{"compound": "monoclinic K2MnCrN4", "space_group": "C2, No. 5", "method": "DFT (r2SCAN)", "mean atomic volume [Å3/atom]": 15.3}
{"compound": "triclinic C14H12O2S2", "space_group": "P-1, No. 2", "method": "hybrid DFT (HSE06)", "calculated smallest direct gap [eV]": 4.28, "calculated band-gap energy (incl. SOC) [eV]": 4.24}
{"compound": "tetragonal La2Ir4AlGe3", "space_group": "P-4m2, No. 115", "method": "DFT (r2SCAN)", "electric field gradient V_zz at La [×10²¹ V/m²]": 4.40, "η_Q(La)": 0.06, "La quadrupolar coupling magnitude [MHz]": 21.9, "highest nuclear quadrupole resonance frequency of lanthanum [MHz]": 4.69, "electric field gradient V_zz at Al [×10²¹ V/m²]": -0.95, "η_Q(Al)": 0.00}
{"compound": "orthorhombic NdPd2Ge", "space_group": "Pnma, No. 62", "method": "DFT (r2SCAN)", "elastic modulus c44 [GPa]": 27.2, "elastic modulus c55 [GPa]": 49.9, "elastic modulus c66 [GPa]": 40.1}
{"compound": "tetragonal ScMgIr", "space_group": "I4mm, No. 107", "method": "hybrid DFT (HSE06)", "calculated band gap [eV]": 0.19}
{"compound": "hexagonal NbMoSi", "space_group": "P-62m, No. 189", "method": "DFT (r2SCAN)", "bare intraband plasma frequency ħω_p [eV]": 2.33, "lowest bare plasma energy over all polarisations [eV]": 1.88, "lowest plasmon energy [eV]": 21.87, "solar absorptance at zero transmittance [%]": 43, "visible transmittance T_vis at a film thickness of 10 nm [%]": 13, "width of the photon-energy range with hyperbolic dispersion [eV]": 0.00}
{"compound": "BaSr2Cu", "space_group": "Cmcm", "method": "r2SCAN+rVV10", "energy above the convex hull [meV per atom]": 90, "energy of cohesion [eV/atom]": 2.50, "calculated density [g/cc]": 3.65}
{"compound": "K2NiF4-type Ba2SnO4", "system": "Sn-site Li, 1 out of 5", "method": "optB86b-vdW", "remark": "doubtful: it includes the strain energy of another functional's geometry", "ΔE_sub [eV]": 5.10}
{"compound": "orthorhombic CoPSe", "space_group": "Pbca, No. 61", "system": "vacant P site", "method": "r2SCAN with HSE06 band edges", "unpaired-spin count for q = +1": 0.00, "unpaired-spin count for q = 0": 1, "unpaired-spin count for q = -1": 2}
{"compound": "NaSrCmWO6", "space_group": "F-43m", "method": "hybrid DFT (HSE06)", "calculated band gap [eV]": 4.12}
{"compound": "trigonal Am2O2S", "space_group": "P-3m1, No. 164", "method": "hybrid DFT (HSE06)", "calculated band gap [eV]": 1.59}
{"compound": "KAuIn3", "space_group": "I4mm", "method": "DFT (r2SCAN)", "reflection dip wavelength λ_dip [nm]": 480, "reflectivity at the bottom of the spectral dip [%]": 51}
{"compound": "orthorhombic Sc2Mo", "space_group": "Cmme, No. 67", "method": "DFT (r2SCAN)", "calculated density [g/cc]": 4.84, "signed distance to the hull of all other phases (positive above) [meV per atom]": 189, "energy of cohesion [eV/atom]": 4.36, "density of states at the Fermi energy [per eV per atom]": 1.11}
{"compound": "cubic Cd4Be3Si3O12S", "space_group": "P-43n, No. 218", "method": "DFT (r2SCAN)", "electron occupation of the 4d subshell per cadmium atom": 9.9, "VBM-referenced center of mass of the occupied Cd 4d partial DOS [eV]": -6.08, "electron occupation of the 3p subshell per silicon atom": 0.9, "VBM-referenced center of mass of the occupied Si 3p partial DOS [eV]": -3.71, "electron occupation of the 2p subshell per oxygen atom": 5.2, "VBM-referenced center of mass of the occupied O 2p partial DOS [eV]": -2.27}
{"compound": "alpha-Sn2P2O7", "space_group": "P21/c, No. 14", "method": "DFT (r2SCAN)", "m_e* (19° from [101]) [m0]": 0.66, "electron effective mass along [010] [m0]": 1.0, "m_e* (3° from [10−1]) [m0]": 1.0}
{"compound": "zinc-blende AlAs", "space_group": "F-43m", "system": "O on As's site next to O on As's site", "method": "DFT (r2SCAN)", "metastable charge-state transition level (+/2+) referenced to the VBM [eV]": 0.44}
{"compound": "cubic TiFePdGa", "space_group": "F-43m, No. 216", "method": "DFT (r2SCAN)", "lightness in the CIE L*a*b* color space": 77, "a* (CIELAB colour)": -2, "b* value": -2, "C*_ab": 3}
{"compound": "trigonal Rh2Al3", "space_group": "P-3m1, No. 164", "method": "DFT (PBEsol)", "average DOS within approximately ±0.2 eV of the Fermi level [states/eV per atom]": 0.574}
{"compound": "largely disordered MoSr on amorphous HfO2 with 7 O/nm² between them", "method": "r2SCAN with HSE06 band edges", "remark": "a learned potential made the glass; doubtful", "Schottky barrier Φ_p [eV]": 4.607}
{"compound": "cubic Fe3Ge", "space_group": "Pm-3m, No. 221", "system": "parallel spins", "method": "optB86b-vdW+SOC", "calculated band gap [eV]": 0.00}
{"compound": "monoclinic FrTi3F9", "space_group": "C2/m, No. 12", "method": "r2SCAN+U", "total magnetic moment per atom [μ_B/atom]": 0.31}
{"compound": "tetragonal Co2FeSi", "space_group": "P4/mmm, No. 123", "method": "DFT (r2SCAN)", "bare intraband plasma frequency ħω_p [eV]": 5.72, "lowest plasmon energy [eV]": 19.35, "solar absorptance at zero transmittance [%]": 44, "visible transmittance T_vis at a film thickness of 10 nm [%]": 19, "width of the photon-energy range with hyperbolic dispersion [eV]": 0.00, "average interband contribution to Im(ε) in the 800–2500 nm range": 17}
{"compound": "orthorhombic MgInAlS4", "space_group": "Imma, No. 74", "method": "DFT (r2SCAN)", "In quadrupolar coupling magnitude [MHz]": 45.4, "highest nuclear quadrupole resonance frequency of indium [MHz]": 7.16, "electric field gradient V_zz at Al [×10²¹ V/m²]": -0.83, "η_Q(Al)": 0.87, "Al quadrupolar coupling magnitude [MHz]": 2.95, "highest nuclear quadrupole resonance frequency of aluminum [MHz]": 0.795}
{"compound": "monoclinic C22H14N2", "space_group": "P21/c, No. 14", "system": "at 4 gigapascals", "experimental value": "C22H14N2 (P21/c) at ambient pressure: volume = 9.59 Å³/atom (293 K, diffraction)", "method": "MACE-MPA-0+D3(BJ) (machine-learned potential)", "mean atomic volume [Å3/atom]": 8.2}
{"compound": "PdSO3", "space_group": "P21/m", "method": "r2SCAN+rVV10", "shear modulus G [GPa]": 23.9, "elastic modulus (E) [GPa]": 61.7, "Poisson's ratio": 0.29, "calculated density [g/cc]": 4.44, "bulk modulus (K) [GPa]": 29.9, "universal anisotropic index": 19}
{"compound": "orthorhombic Ba2Cu3O5", "space_group": "Cmmm, No. 65", "method": "DFT (r2SCAN)", "elastic modulus c44 [GPa]": 23.3, "elastic modulus c55 [GPa]": 43.0, "elastic modulus c66 [GPa]": 84.5}
{"compound": "monoclinic Fe6Ge5", "space_group": "C2/m, No. 12", "system": "T/K = 600", "method": "DFT (r2SCAN)", "frequency at which the normalised accumulated lattice thermal conductivity for 100 nm crystallites reaches 50% [cm-1]": 63, "frequency at which the normalised accumulated lattice thermal conductivity for 100 nm crystallites reaches 90% [cm-1]": 185}
{"compound": "NaCuMgTe2", "space_group": "P3m1", "method": "HSEsol", "total magnetic moment per atom [μ_B/atom]": 0.00}
{"compound": "triclinic MnIn(BO3)2", "space_group": "P-1, No. 2", "method": "r2SCAN+U", "elastic modulus c24 [GPa]": 4.2, "elastic modulus c25 [GPa]": 6.1, "elastic modulus c26 [GPa]": 4.8, "elastic modulus c34 [GPa]": -15.8, "elastic modulus c35 [GPa]": 1.1, "elastic modulus c36 [GPa]": 2.8}
{"compound": "triclinic Ba3(VO)2(PO4)4", "space_group": "P-1, No. 2", "system": "Ba-site La, Wyckoff site 2i, x = 0.42, y = 0.79, z = 0.41", "method": "r2SCAN with HSE06 band edges", "remark": "further charges may be stable", "unpaired-spin count for q = +1": 0.00, "unpaired-spin count for q = 0": 1}
{"compound": "orthorhombic Sr2Rh2ZnGa", "space_group": "Ibam, No. 72", "method": "DFT (r2SCAN)", "width of the photon-energy range with hyperbolic dispersion [eV]": 0.00, "average interband contribution to Im(ε) in the 800–2500 nm range": 32}
{"compound": "barite (BaSO4)", "experimental value": "shear modulus = 22.8 GPa (barite), Young's modulus = 57.8 GPa (barite, polycrystal, natural massive barite), Poisson's ratio = 0.32 (barite)", "method": "r2SCAN0", "modulus of elasticity in shear (isotropic) [GPa]": 21.2, "effective isotropic Young modulus Y [GPa]": 56.8, "Poisson's ratio of a randomly oriented polycrystal": 0.342, "C11 [GPa]": 99.7, "C12 [GPa]": 53.2, "C13 [GPa]": 35.8}